formula; space group; case; functional; remark; result; experimental value
trigonal InGaAl4P6; P3m1; -1% biaxial strain in the (0001) plane; DFT (PBEsol); -; "frequency of the lowest Γ-point optical mode (negative values denote imaginary frequencies) 44.46 1/cm; average high-frequency dielectric constant 9.037; direction-averaged n(0) 3.006"; -
orthorhombic V2Pd5Au; Pbam; -; r2SCAN meta-GGA; -; g(EF) 0.65 per eV per atom; -
monoclinic Na3Tm2InSe6; C2/m; nitrogen substitutional on selenium, site 4i at 0.25 0 0.73; r²SCAN+rVV10 with HSE06 band edges; 4f levels left out; "trap level Et − Ev (0/−) 0.43 eV; trap depth Ec − Et (0/−) 1.77 eV"; -
tetragonal CoPt4Ni; P4/mmm; +2.25% uniaxial strain along [100]; DFT (PBEsol); -; "unit-cell parameter c 11.07 Å; density 18.09 g/cm³; mean NN distance 2.597 Å; min. Co–1NN distance 2.605 Å; distance from Co to its farthest first-shell neighbor 2.761 Å; mean ε_trans -0.708 %"; -
PbCd3S4; Cm; -; PET-OMAD-S (machine-learned potential); -; frequency of the lowest Γ-point optical mode (negative values denote imaginary frequencies) 32.74 1/cm; -
ScAu3; Pmmn; -; r2SCAN meta-GGA; -; "real part ε1 of the complex permittivity for 633 nm light -2.6; imaginary part of the dielectric function at 633 nm 15"; -
monoclinic AgGe2As3; Cc; electron transport; r²SCAN+SOC; The undoped crystal's own electrons and holes change the coefficient by 10 μV/K or more up to 10²⁰ per cm³ at 300 K, up to 10²⁰ at 600 K and up to 10²⁰ at 900 K, and the second set's often at heavier doping and lower temperature too. Those values, of which some even have their sign reversed, hang on the overlap, and on giving electrons and holes the same relaxation time. r2SCAN can close a real gap. HSE06 gives these bands no gap; "Seebeck coefficient at 900 K and a carrier concentration of 1e+18 cm⁻³ -12 uV/K; Seebeck coefficient at 900 K and a carrier concentration of 1e+19 cm⁻³ -14 uV/K; Seebeck coefficient at 900 K and a carrier concentration of 1e+20 cm⁻³ -34 uV/K; Seebeck coefficient at 900 K and a carrier concentration of 1e+21 cm⁻³ -68 uV/K"; -
cubic K4CePa3O12; Im-3m; -; r2SCAN meta-GGA; -; "optical reflectivity R at 450 nm 14 %; optical reflectivity R at 550 nm 10 %; optical reflectivity R at 633 nm 8 %; optical reflectivity R at 650 nm 7 %"; -
non-crystalline hafnium strontium zirconium oxide (Hf0.51Sr0.3Zr0.19O1.7); -; -; r²SCAN+rVV10; "a learned potential made the glass; this method failed its lab check; its conductivities tend to be low"; "Allen–Feldman thermal conductivity κAF at T = 100 K 0.387 W/m·K; Allen–Feldman thermal conductivity κAF at T = 150 K 0.515 W/m·K; Allen–Feldman thermal conductivity κAF at T = 200 K 0.606 W/m·K; Allen–Feldman thermal conductivity κAF at T = 250 K 0.671 W/m·K; Allen–Feldman thermal conductivity κAF at T = 400 K 0.772 W/m·K; Allen–Feldman thermal conductivity κAF at T = 500 K 0.803 W/m·K"; -
monoclinic YSc2HfAs4; P2/m; -; r2SCAN meta-GGA; -; "Y 4d electron count per atom (filled states) 2.1; Sc 3d electron count per atom (filled states) 1.8; band center ε_3d − EF of occupied Sc states -2.98 eV; Hf 5d electron count per atom (filled states) 2.8; As 4s electron count per atom (filled states) 1.5; band center ε_4s − EF of occupied As states -11.38 eV"; -
rhombohedral Bi2Te3; R-3m; -; DFT (PBEsol); -; magnetic moment per atom 0.00 Bohr magnetons per atom; -
triclinic AgIrBr2F4; P-1; -; r2SCAN meta-GGA; -; density of states at the Fermi level with spin-orbit coupling 0.32 per eV per atom; -
γ-Ge3N4; -; -; r2SCAN meta-GGA; -; "ε_inf 6.31; ε_ion 8.47; refractive index n 2.51; birefringence 0.000; normal-incidence reflectance below the band gap 0.185; electronic polarizability 10.6 Å³ per formula unit"; refractive index = 2.4 (Brillouin scattering combined with laser ultrasonics)
rhombohedral BaCaPdAl; R3m; -; r²SCAN+rVV10; -; "11 component of the elastic stiffness tensor in Voigt notation 43.7 GPa; 12 component of the elastic stiffness tensor in Voigt notation 30.2 GPa; 13 component of the elastic stiffness tensor in Voigt notation 10.7 GPa; 33 component of the elastic stiffness tensor in Voigt notation 30.4 GPa; 44 component of the elastic stiffness tensor in Voigt notation 5.5 GPa; 14 component of the elastic stiffness tensor in Voigt notation 3.4 GPa"; -
P63/mmc Zr2N2S(0001) on R-3m Sr3V2O8(0001); -; -; r²SCAN+rVV10 with HSE06 band edges; -; "VBO (Zr2N2S relative to Sr3V2O8) 2.77 eV; CBO (Zr2N2S relative to Sr3V2O8) -1.03 eV"; -
orthorhombic V3GeC; Cmcm; -; r2SCAN meta-GGA; -; "a-axis CTE at 300 K -1.4 ppm/K; b-axis CTE at 300 K 21.0 ppm/K; c-axis CTE at 300 K 6.0 ppm/K"; -
tetragonal ScFeC; P42/mmc; double counting: fixed, bands: r2scan, kelvin: 600; r²SCAN+DMFT at 600 K with a fixed double counting, paramagnetic; -; "DMFT spectral gap in the paramagnetic state 0.0 eV; largest PM-state long-lived site magnetic moment along one axis calculated with DMFT 0.72 Bohr magnetons; largest instantaneous local magnetic moment along one axis from DMFT 1.84 Bohr magnetons"; -
CuAu-type InGaAs2; -; defect pair of a silicon substitutional on gallium and a zinc substitutional on gallium, an ordered alloy; r2SCAN meta-GGA; -; "lowest total energy found for defects 5.87 Å apart minus that of the nearest pair in the 0 charge state 0.09 eV; lowest total energy found for defects 5.92 Å apart minus that of the nearest pair in the 0 charge state 0.11 eV"; -
rhombohedral Hf3MnFe8; R3m; -; r2SCAN meta-GGA; -; "11 component of the elastic stiffness tensor in Voigt notation 285 GPa; 12 component of the elastic stiffness tensor in Voigt notation 92.8 GPa; 13 component of the elastic stiffness tensor in Voigt notation 84.7 GPa; 33 component of the elastic stiffness tensor in Voigt notation 293 GPa; 44 component of the elastic stiffness tensor in Voigt notation 87.0 GPa; 14 component of the elastic stiffness tensor in Voigt notation -12.1 GPa"; -
MnGeOS; P4/nmm; -; r2SCAN meta-GGA; -; "partial DOS of Mn 3d states at EF per eV and Mn atom 0.20; partial DOS of Ge 4s states at EF per eV and Ge atom 0.013; partial DOS of Ge 4p states at EF per eV and Ge atom 0.99; partial DOS of O 2p states at EF per eV and O atom 0.13; partial DOS of S 3p states at EF per eV and S atom 0.046"; -
Zr4Pd7Ga6; Im-3m; -; r2SCAN meta-GGA; -; "average Bader charge of Zr 1.69 e; average Bader charge of Pd -0.95 e; average Bader charge of Ga -0.02 e"; -
Ba6GaI5; C2/m; -; r²SCAN+rVV10; -; bulk resistivity times mean free path along the axis where the product is largest 47.3 ×10⁻¹⁶ Ω m²; -
spinel AgInCr4S8; -; -; r2SCAN meta-GGA; -; "phonon cut-off frequency ν_max 387 1/cm; mean vibrational frequency 238 1/cm; θD (from mean phonon frequency) 456 K; largest phonon DOS gap 8 1/cm; zero-point energy (ZPE) 44.2 meV/atom; specific heat cv at 298 K 0.450 J g⁻¹ K⁻¹"; -
rhombohedral MnInGaS4; R3m; -; HSE06 hybrid DFT; -; computed bandgap 0.00 eV; -